Computed values

1. intermetallic WAl<sub>2</sub> (space group #63): DFT-r2SCAN G 113 GPa, Young's modulus of elasticity 277 GPa, lateral contraction ratio ν 0.23, density 8.77 g cm⁻³, B 170 GPa, universal elastic anisotropy (A<sub>U</sub>) 1.1; vs experimental value: WAl2 (P6422): bulk modulus 168 GPa (powder X-ray diffraction in a diamond-anvil cell to 31.5 GPa)
2. intermetallic Ca<sub>2</sub>ZnGa<sub>3</sub> (space group #8): DFT-r2SCAN reflectance at 450 nm 60 %, reflectance at 550 nm 58 %, reflectance at 633 nm 53 %, reflectance at 650 nm 53 %
3. Ba<sub>2</sub>YCu<sub>5</sub>S<sub>6</sub> (barium yttrium copper sulfide) (space group #12), electrons: HSE06 + SOC Seebeck coefficient at 300 K and a carrier concentration of 1e+18 cm⁻³ -509 μV/K, Seebeck coefficient at 300 K and a carrier concentration of 1e+19 cm⁻³ -311 μV/K, Seebeck coefficient at 300 K and a carrier concentration of 1e+20 cm⁻³ -118 μV/K, Seebeck coefficient at 300 K and a carrier concentration of 1e+21 cm⁻³ -32 μV/K
4. Fe3Pt (space group Pm-3n): DFT-r2SCAN net magnetization 2.33 μB/atom; vs experimental value: Fe3Pt (Cu3Au (L1_2) type, ordered, Pm-3m): saturation moment per atom 2.2 μB (extrapolated to 0 K, magnetization)
5. Fm-3m Cs2GeF6(111) on R-3m Sb2Te3(0001): r2SCAN+rVV10 interfacial work of separation 0.171 J m-2, shortest nearest-neighbor distance across the interface 3.50 Å, interfacial dipole shift -0.242 eV
6. intermetallic Pt<sub>3</sub>Cu<sub>3</sub>Al<sub>2</sub> (space group #47): DFT-r2SCAN aluminum electric field gradient (V<sub>zz</sub>) 0.81 ×10²¹ V/m², EFG asymmetry (Al) 0.12, magnitude of e²qQ/h at the Al site 2.88 MHz, maximum aluminum nuclear quadrupole resonance (NQR) frequency 0.862 MHz
7. P63/mmc C(0001) on R-3m RbLaO2(0001): r2SCAN+rVV10 (remark: this method failed a lab check: work of separation) interfacial work of separation 0.298 J m-2
8. TlFeBr<sub>3</sub> (thallium iron bromide) (space group #62): DFT-HSE06 calculated minimum direct band gap 3.64 eV, calculated E<sub>g</sub> (with SOC) 3.05 eV